With DFT (PBEsol), we obtain for FeCo2PtN in P4/mmm (at 12 GPa) a volume per atom of 10 Å3/atom.

Calculations on TiCu$_5$Ag$_3$ in #44 with DFT (PBEsol) yield a volume per atom of 14 Å3/atom.

Calculations on Sc$_3$InGa$_2$ in #123 with r2SCAN meta-GGA yield a volume per atom of 20 Å3/atom.

Calculations on GaSe in #140 with r2SCAN+rVV10 yield a volume per atom of 23 Å3/atom. In the lab, GaSe (P63/mmc) shows a volume of 24.13 Å³/atom (diffraction).

With r2SCAN meta-GGA, we obtain for K2Tl2PtO6 in C2/m a volume per atom of 16 Å3/atom.

With TPSS, we obtain for Mg$_5$NiIn in #123 (+1.5% biaxial strain in the (001) plane) a volume per atom of 21 Å3/atom.

Calculations on Sn$_2$Si$_7$C in #160 (+0.75% biaxial strain in the (0001) plane) with GFN1-xTB (tight binding) yield a volume per atom of 21 Å3/atom.

With r2SCAN meta-GGA, we obtain for TbPtGe in #62 a volume per atom of 19 Å3/atom. Experiment gives it a volume of 18.98 Å³/atom (diffraction).

Calculations on Hf$_3$Sn in #223 with r2SCAN+SOC yield a volume per atom of 22 Å3/atom.

Calculations on Sc$_8$Li$_3$Mg in #8 with r2SCAN meta-GGA yield a volume per atom of 23 Å3/atom.

With r2SCAN+U, we obtain for Ag$_2$NiO$_2$ in #166 a volume per atom of 12 Å3/atom. In the lab, it shows a volume of 11.82 Å³/atom (diffraction).

Calculations on Ti2WAl2 in C2/m (at 5 GPa) with HSE06 hybrid DFT yield a volume per atom of 15 Å3/atom.